compound; symmetry; experimental value; theory; volumetric expansion from zero-point vibrations relative to the static lattice [% of volume]; mean atomic volume V_at (T = 300 K) [Å³/atom]; mass density at 300 K [g cm⁻³]; bulk modulus without zero-point or thermal effects [GPa]; K(T = 0 K) [GPa]; K(T = 300 K) [GPa]
Rh; Fm-3m; volume 13.75 Å³/atom (diffraction), density 12.44 g/cm³ (298 K), bulk modulus 270.4 GPa (measurement temperature between 1 and 300 K); r²SCAN; 0.33; 13.83; 12.35; 280; 276; 270
D022 VAl3; I4/mmm; -; r²SCAN; 0.67; 14.61; 3.75; 132; 129; 127